When alpha-AgGaO2 (space group R-3m) (at 300 K) is calculated with DFT (r2SCAN), the lattice thermal conductivity κ_L is 23 W m⁻¹ K⁻¹, the lattice contribution to thermal conductivity in the isotopically pure limit is 24 W m⁻¹ K⁻¹, the phonon thermal conductivity for a grain size of 100 nm is 15 W m⁻¹ K⁻¹, the thermal diffusivity α (lattice only) is 8.4 mm²/s, the volumetric specific heat at constant volume is 2.75 MJ/(m³ K) and the heat-capacity-weighted anharmonic linewidth (% of frequency) is 1.5.

When CaMgGa2Al2 (space group P-3m1) is calculated with DFT (r2SCAN), the magnitude of e²qQ/h at the Mg site is 0.623 MHz, the Mg NQR frequency ν_NQR (highest line) is 0.187 MHz, the electric field gradient V_zz at Ga is 5.13 ×10²¹ V/m², the (V_xx − V_yy)/V_zz at the Ga site is 0.00, the magnitude of e²qQ/h at the Ga site is 21.2 MHz and the Ga NQR frequency ν_NQR (highest line) is 10.6 MHz.

When Ta₄Ti₂Ba₇O₂₁ (space group R3̄m, rhombohedral) is calculated with hybrid DFT (HSE06), the theoretical minimum direct band gap is 4.28 eV, the theoretical band gap with SOC is 4.21 eV and the theoretical lowest direct energy gap with spin–orbit effects is 4.21 eV.

We ran DFT (r2SCAN) on ZnMgSc (space group P6̄2m, hexagonal) and found that its real part of the relative permittivity at 633 nm is -11 and its ε_2 at 633 nm is 15.

When WTaCsO₆ (space group Imma, orthorhombic) is calculated with DFT (r2SCAN), the energy above the hull (EAH) is 7 meV atom⁻¹, the E_coh is 6.46 eV atom⁻¹, the crystallographic density D_x is 7.03 g cm⁻³ and the energy of formation including the spin-orbit interaction is -2.718 eV atom⁻¹.

When Y2ScZn3 (space group P4/mmm) is calculated with DFT (r2SCAN), the interband ε_2 at 3 eV is 12 and the interband ε_2 at 5 eV is 5.1.

When Pd₂Nb (space group Immm, orthorhombic) is calculated with DFT (r2SCAN), the unscreened free-carrier plasma energy ħω_p is 6.00 eV, the lowest of the three principal unscreened plasma energies is 4.47 eV, the lowest plasmon frequency is 10.58 eV, the solar absorptance of an opaque sample is 40 %, the fraction of daylight transmitted by a 10-nm-thick film is 20 % and the width of the photon-energy range with hyperbolic dispersion is 0.00 eV.

We ran r²SCAN+rVV10 on AsTe (space group Fm-3m) and found that its vibrational free energy at 50 K is 17 meV atom⁻¹, its vibrational free energy at 100 K is 9 meV atom⁻¹, its vibrational free energy at 200 K is -21 meV atom⁻¹, its vibrational free energy at 298 K is -63 meV atom⁻¹, its vibrational free energy at 600 K is -236 meV atom⁻¹ and its vibrational free energy at 1000 K is -526 meV atom⁻¹.

When GdVO₄ (gadolinium orthovanadate) (space group P4/nbm, tetragonal) (-3% [110] uniaxial strain) is calculated with DFT-PBEsol, the lowest optical phonon frequency at Γ (imaginary shown as negative) is 103.8 cm-1.

We ran r²SCAN+rVV10 on C₃H₂AgN₃O₂ (space group P2₁/c, monoclinic) and found that its electric field gradient V_zz at Ag is 7.60 ×10²¹ V/m² and its (V_xx − V_yy)/V_zz at the Ag site is 0.68.

We ran r²SCAN+U on scheelite holmium chromate(V) (remark: 4f moments left out; the magnetic order is undecided) and found that its site magnetic moment (max.) is 0.80 μB, its μ_0M_s is 0.00 T and its energy gain of the FM state over the most stable alternative spin configuration is 0.0 meV per magnetic atom.

We ran HSE06 + spin-orbit coupling on electrons in stannite Cu2ZnGeSe4 (space group I-42m) and found that its thermopower S with 1e+18 carriers/cm³ at 300 K is -212 μV/K, its thermopower S with 1e+19 carriers/cm³ at 300 K is -81 μV/K and its thermopower S with 1e+20 carriers/cm³ at 300 K is -59 μV/K.

When In₅RhYb (space group P4/mmm, tetragonal) is calculated with DFT (r2SCAN), the Yb 5d partial density of states at the Fermi level per eV per Yb atom is 0.36, the Yb 4f partial density of states at the Fermi level per eV per Yb atom is 0.57, the Rh 4d partial density of states at the Fermi level per eV per Rh atom is 0.35, the In 5s partial density of states at the Fermi level per eV per In atom is 0.041 and the In 5p partial density of states at the Fermi level per eV per In atom is 0.22.

We ran hybrid DFT (HSE06) on C on the Ga site complexed with S on the N site in wurtzite gallium mononitride (space group P6₃mc, hexagonal) (remark: shallow levels aren't counted) and found that its highest stable charge state q_max is 2 e.

We ran r²SCAN shifted to the HSE06 gap + spin-orbit coupling on BePo (beryllium polonide) (space group P6₃mc, hexagonal) and found that its theoretical absorption onset energy minus bandgap is 0.35 eV, its photon energy hν at the 10 per micron onset of direct absorption is 2.96 eV, its α at 589 nm (direct transitions only) is 2.2 per μm and its maximum theoretical PV efficiency for a 0.5-micrometer-thick absorber (direct absorption only) is 20.2 %.

In the lab, unstrained AlNaCs2F6 (R-3m) shows a volume of 16.46 Å³/atom (diffraction). We ran DFT (LDA) on cubic AlNaCs₂F₆ (space group Fm3̄m, cubic) ((001) in-plane biaxial strain of +1%) and found that its volume per atom is 14.9 Å³/atom.

When Ga₃Fe₂Y₃O₁₂ garnet is calculated with r²SCAN+U, the theoretical minimum direct band gap is 3.00 eV.

We ran r²SCAN+U on BiCoO(AsO4) (space group P-1) and found that its maximum local spin magnetic moment μ_spin within a sphere is 2.60 μB.

We ran r²SCAN+rVV10 on Zr₄SrSe₈(101̄1) surface (space group R3̄m, rhombohedral) (top layer 2 Se, then SrZr₂) and found that its electron work function is 4.28 eV.

When a neutral Fe vacancy (site 2 of 5) in Fe7Pt3Ni2 (space group P2/m) (24-atom cell) is calculated with DFT (r2SCAN), the electronic density of states near the Fermi level (within about 0.4 eV) is 0.672 states/eV per atom, the spin polarisation near the Fermi level is -58.90 %, the net magnetic moment of the simulation cell (spin only) is 44.82 μB and the max. atomic spin moment m_s is 3.273 μB.

When LiCrTiO4 (space group P4322) is calculated with DFT (r2SCAN), the crystallographic density D_x is 3.97 g cm⁻³, the decomposition energy ΔE_d (compound minus competing phases) is -12 meV atom⁻¹ and the E_coh is 5.84 eV atom⁻¹.

When Ti4ZnInN2 (space group P-6m2) (-2% uniaxial strain along [1-100]) is calculated with DFT-PBEsol, the volume per atom is 13.2 Å³/atom.

When MoLuO₄Cl (space group P1̄, triclinic) is calculated with DFT (r2SCAN), the bulk modulus divided by modulus of rigidity is 2.61, the v_l is 4.63 km/s, the speed of sound (transverse waves) is 2.33 km/s, the Debye sound velocity v_D is 2.61 km/s, the Debye temperature T_D is 304 K and the minimal lattice thermal conductivity (k_min) is 0.79 W m⁻¹ K⁻¹.

We ran r²SCAN+rVV10 on TaFr₂I₆ (space group I4/mmm, tetragonal) and found that its mean local plus induced spin moment per Ta atom is 1 μB.

We ran r²SCAN+rVV10 shifted to the HSE06 gap on Cs3Tb2Br9 (space group R-3c) and found that its long-wavelength limit of the optical refractive index n_∞ is 1.81, its ε_∞ is 3.28, its refractive index at 589 nm is 1.85, its zero-frequency electronic birefringence Δn(0) is 0.022, its birefringence at 589 nm is 0.025 and its Abbe coefficient is 31.

When Ti₄CrS₈ (space group C2/m, monoclinic) is calculated with DFT (r2SCAN), the volume dependence of the magnetic moment, ∂ln m/∂ln V is 1.48 and the bulk modulus −V(∂P/∂V) is 57.7 GPa.

We ran DFT (r2SCAN) on ScTaFe2 (space group P4/mmm) and found that its DOS at the Fermi level (SOC included) is 0.31 per eV per atom and its E_coh (SOC) is 5.17 eV atom⁻¹.

We ran HSE06 + spin-orbit coupling on p-type carriers in Ba₂GeP₂ (space group P2₁/c, monoclinic) and found that its thermopower S with 1e+18 carriers/cm³ at 300 K is 539 μV/K, its thermopower S with 1e+19 carriers/cm³ at 300 K is 345 μV/K, its thermopower S with 1e+20 carriers/cm³ at 300 K is 173 μV/K and its thermopower S with 1e+21 carriers/cm³ at 300 K is 65 μV/K.

We ran r²SCAN+rVV10 on C₁₃H₂₂O₄ (space group P1̄, triclinic) and found that its electron density-of-states effective mass is 2.7 m0, its N_c at 300 K is 1.1e+20 cm⁻³, its gap to the next-higher conduction band is 0.01 eV, its effective mass (holes) is 15 m0, its DOS effective mass m*_DOS (holes) is 7.2 m0 and its hole effective density of states (Nv) at 300 K is 4.8e+20 cm⁻³.

We ran DFT (r2SCAN) on Co₂GeS₄ (space group I4̄2m, tetragonal) and found that its formation energy per atom is -0.47 eV atom⁻¹.

We ran DFT (r2SCAN) on PtAg₂F₆ (space group P4₂/mnm, tetragonal) and found that its electric field gradient V_zz at Ag is 1.34 ×10²¹ V/m² and its (V_xx − V_yy)/V_zz at the Ag site is 0.74.

We ran SevenNet-0 (machine-learned potential) on MoSr₃S₆ (space group C2/m, monoclinic) (remark: doubtful: it relaxed to a cell whose proportions differ from the given one's by over 8%) and found that its formation energy per atom is -1.32 eV atom⁻¹.